## Ba3Ga2Ge4O14 (P321, 23 atoms per cell, diffraction)
Experimental results
unit cell volume: 329.8 Å³

## C6H9O6N (Cc, Z = 4, 294 K, diffraction)
Experimental results
unit cell volume: 762.4 Å³

## Bi2TeSe2 (R-3m, hexagonal axes, Z = 3, diffraction)
Experimental results
unit cell volume: 441.5 Å³

## Co7Mo6 (R-3m, hexagonal axes, 39 atoms per cell, diffraction)
Experimental results
unit cell volume: 503 Å³

## MoBe2 (C14, P63/mmc, 12 atoms per cell)
Experimental results
unit cell volume: 123.9 Å³

## CuFe2S3 (orthorhombic cubanite, Pnma, 24 atoms per cell, single crystal, 300 K, Pcmn setting, single-crystal X-ray diffraction)
Experimental results
unit cell volume: 446.1 Å³

## Sm3GaFeS7 (P63, 24 atoms per cell, 293 K, X-ray diffraction)
Experimental results
unit cell volume: 506 Å³

## Be3Al2Si6O18 (beryl, P6/mcc, 58 atoms per cell)
Experimental results
unit cell volume: 671.8 Å³